DFT results

* Sr3Ni3Ga8 (space group Immm): DFT-r2SCAN calculated E_gap 0.00 eV
* MgGeO3 (space group P4mm): DFT-HSE06 calculated E_gap 3.40 eV; vs observed: MgGeO3 (Pbca): optical gap 5.68 eV (polycrystal, 295 K, diffuse reflectance)
* C6H8Cl2CuN2 (space group C2/m): DFT-HSE06 calculated E_gap 3.30 eV
* C16H18 (space group C2/c): DFT-HSE06 calculated E_gap 5.08 eV
* Mg6Ga5Sn (space group Cmmm): DFT-r2SCAN calculated E_gap 0.00 eV
* Ga3AlN3Sb (space group R3m): DFT-HSE06 calculated E_gap 0.00 eV
* Zr2Pt2SnGe (space group Pm): DFT-HSE06 calculated E_gap 1.41 eV
* Ba2Al2As3 (space group C2/m): DFT-HSE06 calculated E_gap 0.00 eV